First-principles data

According to r2SCAN meta-GGA, rutile magnesium fluoride has a mass density of 3.18 g/cc, a formation energy ΔE_cp relative to the most competing phases of -3803 meV/atom and an energy of cohesion of 4.99 eV per atom. Measurements on it find a density of 3.18 g/cm³ (Irtran 1) and a cohesive energy of 4.91 eV per atom (heats of formation).

At the r2SCAN meta-GGA level, Si host + 2 Al + 1 As − 1 Si (q = +2, config. 171426) shows an energy change from the start of -1.45 eV.

At the DFT (PBE) level, a Zr atom occupying a Hf lattice site in orthorhombic ordered Hf0.5Ti0.5Si2 [F222] (1-in-6 replacement) shows a lattice constant a of 4.950 Å, a lattice constant b of 8.484 Å, a lattice parameter c of 8.776 Å, a ⟨d⟩ from the doped site to its 10 NNs of 2.766 Å and a per-atom volume change ΔV/V_0 of 0.197 %.

At the HSE06+D3 level, cubic KCaH3 [Pm-3m] shows a theoretical smallest direct gap of 4.50 eV, a mass density of 1.62 g/cc and a formation energy ΔE_cp relative to the most competing phases of 62 meV/atom.

According to r2SCAN meta-GGA, monoclinic TlYI4 [P21/c] has a ΔE_f of -1.3 eV per atom.

At the DFT (PBEsol) level, rhombohedral ordered Sc0.25Ga0.25Al0.5N [R3m] shows an elastic constant C33 of 546.0 GPa, an elastic constant C44 of 135.7 GPa, a Poisson's ratio ν_H in the Hill approximation of 0.225, an isotropic aggregate V_P of 9.511 km/s, a shear sound speed (polycrystalline) of 5.665 km/s and a Debye temperature (elastic) of 888.2 K.

At the HSEsol level, hexagonal NaBeP [P-6m2] shows a theoretical energy band gap of 1.2 eV.

According to DFT (PBEsol), orthorhombic PbSnS2 [Pmm2] has a ΔE_f of -0.5 eV per atom.

According to r2SCAN meta-GGA, triclinic Ba2Nb3VO12 [P1] has a mass density of 5.39 g/cc, a formation energy ΔE_cp relative to the most competing phases of 19 meV/atom and an energy of cohesion of 6.49 eV per atom.

According to r2SCAN+D4, triclinic LiCd2Te2F13 [P1] has an average volume per atom of 15 Å3/atom.

According to r2SCAN+rVV10, NaPt2Be [P63/mmc] has an average volume per atom of 15 Å3/atom.

At the r2SCAN meta-GGA level, NbO2 [I41/amd] shows a net spin moment of 0.0 μ_B/atom.

According to DFT (PBEsol), tetragonal InAl2P2As [I-4m2] (remark: without LO-TO splitting) has a top zone-centre optical mode of 418 cm⁻¹.

According to DFT-LDA, a Pb atom occupying an In lattice site in monoclinic ordered In0.25Ga0.25Al0.5P [Pm] (1-in-4 replacement) (remark: doubtful: it includes the strain energy of another functional's geometry) has a ΔE_sub of 1.6 eV.

At the DFT (PBEsol) level, cubic lithium metal [Fm-3m] shows an average volume per atom of 20 Å3/atom. Measurements on Li (Fm-3m) find a volume of 21.35 Å³/atom (diffraction).

According to r2SCAN+rVV10, ArOs2O6 [Fd-3m] has a mass density of 6.72 g/cc, a formation energy ΔE_cp relative to the most competing phases of 84 meV/atom, an energy of cohesion of 4.70 eV per atom and a N(E_F) of 0.30 per eV per atom.